Simulation summary

PET-OMat-S (machine-learned potential) run on zircon GdVO4, -0.75% biaxial strain in the (100) plane finished: atomic volume = 14.1 Å3/atom; vs experiment: unstrained GdVO4 (I41/amd): volume 13.86 Å³/atom (293 K, diffraction)